First-principles data

Sc2MnAuC (P4/mmm) by r2SCAN (remark: metallic, and in good metals electrons carry most of the heat) → bulk modulus divided by modulus of rigidity 1.53, longitudinal sound velocity 5.58 km/s, transverse acoustic velocity 3.30 km/s, v_m 3.65 km/s, Debye temperature 432 K, minimum phonon thermal conductivity 1.1 W m-1 K-1
Fe3NiSb12 (R-3) by r2SCAN → Fe 3d contribution to N(E_F) in states per eV per Fe atom 0.27, Ni 3d contribution to N(E_F) in states per eV per Ni atom 0.019, Sb 5s contribution to N(E_F) in states per eV per Sb atom 0.002, Sb 5p contribution to N(E_F) in states per eV per Sb atom 0.044
MgFeRhO4 (P4122), at 600 K by r2SCAN+U → κ_lat 14 W m-1 K-1, isotopically pure lattice thermal conductivity 14 W m-1 K-1, κ_L at 100 nm grain size 7.6 W m-1 K-1, lattice contribution to the thermal diffusivity 4.0 mm²/s, C_V/V 3.57 MJ/(m³ K), heat-capacity-weighted anharmonic linewidth-to-frequency ratio in percent 1.3
MgZn3O4 (Cm), lithium at the magnesium position (Li(Mg)) by DD-RSH-CAM (remark: further charges may be stable) → (1-/0) CTL above the VBM 1.68 eV, (1-/0) CTL below the CBM 3.05 eV
LaCuW2O8 (P-1) by HSE06 → magnetization M 0.00 μ_B/atom
BaNbO2(AsO4) (P21/c) by r2SCAN → frequency of the most intense IR-active phonon 689 1/cm, I_IR of the strongest band 932 km/mol, total IR intensity 6894 km/mol, maximum polar LO phonon wavenumber 927 1/cm
RbLiSnCl6 (P312), at 1 GPa by PBEsol → wavenumber of the lowest-lying optical phonon at the Brillouin zone centre (negative if imaginary) 44.76 1/cm, average electronic part of the relative permittivity 2.844, direction-averaged n(0) 1.686, birefringence n_∥ − n_⊥ relative to the optic axis -0.088
FrK2Ag3As2 (R-3m) by r2SCAN+rVV10 shifted to the HSE06 gap → static refractive index n(0) 2.80, high-frequency dielectric constant 7.84, refractive index at 589 nm 3.51, long-wavelength birefringence 0.056, birefringence Δn at 589 nm 0.263, direct optical absorption onset E_onset at 1 μm⁻¹ 1.56 eV
Na3TlAt4 (Cmmm) by HSE06 → computed minimum direct band gap 3.32 eV, computed band gap in the presence of spin-orbit coupling 2.62 eV, computed smallest same-k valence-to-conduction gap with SOC 2.66 eV
beta-cristobalite-type GeO2 (I-42d) by PET-OMAD-S (machine-learned potential) → atomic volume 16.1 Å³/atom; vs measured: GeO2 (P42/mnm): volume = 9.23 Å³/atom (diffraction)
PtIn2(111)/Sb2Se3(100) interface by r2SCAN+rVV10 (remark: this method failed a lab check: work of separation) → W_sep 0.57 J/m²
Ir2AlGa (Fm-3m), on the lattice of Ir2ZnGa by HSEsol → electronic density of states near the Fermi level (within about 0.2 eV) 0.172 states/eV per atom, ⟨v_F⟩ 5.953 10⁵ m/s